DFT results

| formula | space group | case | method | result | experimental value |
|---|---|---|---|---|---|
| rock salt InTe | - | (111) biaxial strain, ε = -2% | GGA-PBEsol | cell length a 6.124 Å; density 7.020 g/cm3; average nearest-neighbor distance ⟨d_NN⟩ 3.062 Å; shortest In–X distance (X in the first shell) 3.062 Å; longest In bond length in the first coordination shell 3.062 Å; strain perpendicular to the (111) plane 2.246 % | unstrained InTe (Fm-3m): a = 6.154 Å; unstrained InTe (tetragonal, I4/mcm): density 6.29 g/cm³ |
| Mg₈RbSe₈Br | Amm2 | - | r2SCANh | calculated energy gap 3.85 eV | - |
| Ni₂YSi₂ | P4/nmm | - | derived from the RPA on formation and cohesion (on PBEsol's orbitals) | RPA heat of formation per unit mass 1.486 kJ/g | - |
| IrCu | P6̄m2 | - | vdW-DF-cx | bulk elastic modulus 252 GPa | - |
| PbAuNa | Imm2 | - | r²SCAN | density 9.24 g/cm3; atomization energy per atom 2.73 eV per atom; DOS at the Fermi level 0.279 per eV per atom | - |
| HfP₂ | Pnma | - | r²SCAN | average volume per atom 16.4 A^3/atom | - |
| RhRuTh₂Ge₂ | Imm2 | - | r²SCAN | density 10.46 g/cm3; formation energy with respect to competing phases 54 meV per atom; atomization energy per atom 6.04 eV per atom; DOS at the Fermi level 0.58 per eV per atom | - |
| HfGeSe | P4/nmm | - | r²SCAN | shear elastic modulus 78 GPa; modulus of elasticity 191 GPa | - |